{"compound": "Sr2BN2F", "space_group": "Pnma", "method": "a calculation of Ce³⁺'s light (PBEsol ΔSCF and a learned potential's force constants)", "width of each of the two Ce³⁺ emission bands at 300 K [meV]": 326}
{"compound": "YCa₂F₇", "space_group": "C2", "method": "a calculation of Ce³⁺'s light (PBEsol ΔSCF and a learned potential's force constants)", "width of each of the two Ce³⁺ emission bands at 300 K [meV]": 440}